First-principles data

MgZrF6 in P312 by a hybrid's calculation of manganese's light (HSE06 ΔSCF on r2SCAN+U's structure, scaled to measurement) => luminescence energy of divalent manganese 2.19 eV
Ca3In2Cl8 in C2/m by a hybrid's calculation of manganese's light (HSE06 ΔSCF on r2SCAN+U's structure, scaled to measurement) => luminescence energy of divalent manganese 1.952 eV
Li2ZnSiS4 in Pna21 by a hybrid's calculation of manganese's light (HSE06 ΔSCF on r2SCAN+U's structure, scaled to measurement) => luminescence energy of divalent manganese 2.121 eV